Simulation summary

Crystal; Space group; System; observed; Method; Remark; Calculated band gap E_g [eV]
Ge3Si2C; P3m1; under uniaxial strain of -3% in the [0001] direction; -; DFT (PBEsol); -; 0.00
NbCu2Zn3; P4/mmm; -; -; r2SCAN meta-GGA; -; 0.00
Cu2Nb3S6; P3m1; -; -; HSE06 hybrid DFT; -; 0.00
Ba2LaAu (110) surface; P4mm; 13.8 Å thick; -; HSEsol+SOC; -; 0.00
Co3Ir; P63/mmc; -; -; HSE06 hybrid DFT; -; 0.00
K6HgF8; R-3; -; -; HSE06 hybrid DFT; -; 5.36
Cr2RuIr9; P4/mmm; -; -; r2SCAN meta-GGA; -; 0.00
SrTb2O4; Pnma; -; -; an optimally tuned hybrid; 4f levels left out; 6.00
BN; F-43m; under uniaxial strain of +2.4% in the [001] direction; unstrained BN (zincblende, F-43m): band gap = 6.22 eV; HISS; -; 6.40
ordered NaTa0.5Nb2.5O8; P1; -; -; HSE06 hybrid DFT; -; 4.41
Eu2Sn; P6_3/mmc; -; -; HSE06 hybrid DFT; -; 0.00
EuNb2O6; Pnma; -; -; HSE06 hybrid DFT; -; 0.44